Calculated properties

We ran a Pourbaix diagram (r²SCAN, with tabulated energies of ions and oxides) on PdPtZn2 (space group No. 139) (pH: 0) and found that its ΔG_pbx (pH 0, 0.6 V) is 0.93 eV atom⁻¹, its mole fraction of constituent elements other than O and H leached or evolved as gas at 0.6 V, pH 0 is 50 % and its Pilling–Bedworth ratio for the O-containing solids formed at pH 0 and 0.6 V is 0.0.